Computed values

We ran r2SCAN on Rh2O3(II)-type In2O3 and found that its magnetization M is 0.00 μB/atom.
When C18H8N4O2 (space group C2/m) is calculated with LDA, the cell volume per atom is 9.0 Å³/atom. As measured, C18H8N4O2 (C2/m) has a volume of 10.04 Å³/atom (296 K, diffraction).
When the (100) surface of ZrAuIn (space group F-43m) (ending in half a plane of Au over ZrIn) is calculated with r2SCAN, the vertical relaxation of surface gold (negative towards the centre of the slab) is -0.32 angstrom.
We ran r2SCAN on PbKCsF6 (space group P312) and found that its E above hull is 34 meV atom⁻¹, its cohesive energy is 3.67 eV per atom, its ρ_calc is 3.84 g/cc and its formation enthalpy with spin-orbit coupling is -2.573 eV per atom.
We ran r2SCAN with HSE06 band edges on a Se-on-Si antisite defect in BeAg2SiSe4 (space group I-4) (remark: further charges may be stable) and found that its no. of unpaired electrons for defect charge +1 is 1, its no. of unpaired electrons for defect charge 0 is 0.00, its no. of unpaired electrons for defect charge -1 is 1 and its no. of unpaired electrons for defect charge -2 is 0.00.
We ran r2SCAN shifted to the HSE06 gap + spin-orbit coupling on AuCl (space group I41/amd) and found that its calculated offset of the absorption onset above the band gap is 0.09 eV, its energy at which direct absorption first reaches 10 per micrometre is 3.07 eV, its 589 nm absorption coefficient due to k-conserving transitions is 1.9 per μm and its ideal solar conversion efficiency of a 0.5 micron thick PV cell without phonon-assisted absorption is 23.4 %.
We ran r2SCAN+rVV10 with HSE06 band edges on P-3m1 Cs2PtC2 (10-10) on top of Fm-3m strontium sulfide (100) and found that its VBO (Cs2PtC2 − SrS) is 3.15 eV and its CBO (Cs2PtC2 − SrS) is 1.25 eV.
We ran PBEsol on Pt2Co (space group I4/mmm) (+2% (001) biaxial strain, out-of-plane dimension fixed) (remark: doubtful) and found that its strain energy is 19.80 meV atom⁻¹.
We ran HSE06 on Au2BaGeSe4 (space group I222) and found that its calculated bandgap energy is 1.48 eV.
We ran r2SCAN on PbCa2F8 (space group C2/m) and found that its E above hull is 30 meV atom⁻¹, its cohesive energy is 4.53 eV per atom, its ρ_calc is 4.62 g/cc and its formation enthalpy with spin-orbit coupling is -3.231 eV per atom.
When the (210) facet of cubic antiperovskite AuK3O (outermost layer a half-occupied layer of KAu, subsurface K2O) is calculated with r2SCAN+rVV10, the vertical relaxation of surface potassium (negative towards the centre of the slab) is -0.24 angstrom and the vertical relaxation of surface gold (negative towards the centre of the slab) is -0.37 angstrom.
We ran HSE06 on C26H20N6 (space group P-1) and found that its calculated smallest valence-to-conduction band separation at the same k-point is 1.74 eV and its calculated SOC-corrected band gap is 1.71 eV.
When BiAsO3 (space group P21/c) is calculated with r2SCAN shifted to the HSE06 gap + spin-orbit coupling, the energy at which direct absorption first reaches 1 per micrometre is 3.09 eV, the calculated offset of the absorption onset above the band gap is 0.08 eV, the energy at which direct absorption first reaches 10 per micrometre is 3.55 eV, the 589 nm absorption coefficient due to k-conserving transitions is 0.00 per μm and the ideal solar conversion efficiency of a 0.5 micron thick PV cell without phonon-assisted absorption is 3.4 %.
We ran r2SCAN on ThCeS4 (space group P4/mmm) and found that its conduction-band effective mass is 11.00 mₑ.
We ran r2SCAN on the interchange of one Ge atom and one Ti atom in TiGeO4 (space group Cmmm) (charge: 0) and found that its swap energy ΔE_swap for two nearby atoms is 0.37 eV.
When ordered Mg0.75Cd0.25Te (space group P-4m2) is calculated with r2SCAN+rVV10 and r2SCAN, the average LO phonon energy is 29 meV.
We ran WC on ZrNiCuAl (space group P-3m1) and found that its electronic DOS in a window of about ±0.2 eV centered on the Fermi energy is 0.532 states/eV per atom and its relative energy E_rel (reference: F-43m structure) is -0.78 meV atom⁻¹.
We ran r2SCAN + spin-orbit coupling on Na2CdSiO4 (space group I-4) and found that its energy separation of the spin-split valence bands is 2 meV and its conduction band spin-splitting energy is 0.00 meV.
We ran r2SCAN+rVV10 with HSE06 band edges on the Cd self-interstitial in ordered Cd0.8Zn0.2Se (space group R3m) (remark: further charges may be stable) and found that its charge-state transition level (+/2+) referenced to the VBM is 1.51 eV, its charge-state transition level (+/2+) under the CBM is 0.06 eV, its charge-state transition level (0/+) referenced to the VBM is 1.55 eV and its charge-state transition level (0/+) under the CBM is 0.02 eV.
We ran r2SCAN on Cs2K(CO3)2 (space group C2/m) and found that its ρλ along the worst axis is 174 ×10⁻¹⁶ Ω m² and its transport spin polarization P_t is -100 %.
We ran r2SCAN+U on FeMnF6 (space group C2/c) and found that its heat of formation is -2.69 eV per atom.
We ran r2SCAN on K2PbP4O12 (space group I-4) and found that its minimum phosphorus–oxygen bond distance d_min is 1.48 angstrom, its minimum lead–oxygen bond distance d_min is 2.54 angstrom and its minimum potassium–oxygen bond distance d_min is 2.77 angstrom.
When orthorhombic PdS2 is calculated with r2SCAN, the e-ph coupling parameter for 0.05 doped holes per atom using the r²SCAN functional is 0.125, the Allen–Dynes log-average phonon frequency (0.05 holes/atom, r2SCAN) is 7.9 meV, the anisotropic T_c at a doping of 0.05 holes per atom (r2SCAN) is 0.0 K and the superconducting critical temperature T_c at a hole concentration of 0.05 per atom in r2SCAN is 0.0 K.
We ran r2SCAN+rVV10 on SnK5As3 (space group P21/c) and found that its E above hull is 0.0 meV atom⁻¹, its cohesive energy is 2.51 eV per atom, its ρ_calc is 3.14 g/cc and its formation enthalpy with spin-orbit coupling is -0.589 eV per atom.
We ran HISS on TiAg2MgS4 (space group I-4) and found that its calculated largest energy gap near the Fermi level is 2.905 eV and its calculated gap between the highest occupied and lowest unoccupied levels is 2.905 eV.
We ran r2SCAN on RbHS2O7 (space group P21/c) and found that its 2p-projected electron count per O site in the occupied bands is 4.8 and its occupied O 2p band center relative to the valence band maximum is -2.87 eV.
When InAgSiTe4 (space group I-4) is calculated with PBEsol, the bulk modulus is 32 GPa.
We ran r2SCAN on Au2Ba8S (space group C2/m) and found that its saturation magnetic polarisation J_s is 0.037 T and its spin polarization at E_F is 7 %.
When BeTlCsBr4 (space group P21/m) is calculated with r2SCAN+rVV10, the minimum beryllium–bromine bond distance d_min is 2.18 angstrom, the minimum thallium–bromine bond distance d_min is 3.27 angstrom and the minimum cesium–bromine bond distance d_min is 3.58 angstrom.
When RuNbY2Si2 (space group P-4m2) is calculated with r2SCAN, the ρλ along the worst axis is 58.7 ×10⁻¹⁶ Ω m².
When PtZnMgO4 (space group P4122) is calculated with r2SCAN, the ρ_calc is 7.54 g/cc, the formation energy ΔE_cp relative to the most competing phases is -34 meV atom⁻¹ and the cohesive energy is 4.54 eV per atom.
We ran r2SCAN+rVV10 on SiSeS (space group P21/c) and found that its ρ_calc is 3.08 g/cc, its formation energy ΔE_cp relative to the most competing phases is 5 meV atom⁻¹ and its cohesive energy is 4.15 eV per atom. In experiments on SiSeS (phase not stated), the density is 2.63 g/cm³ (orthorhombic, shock-synthesised).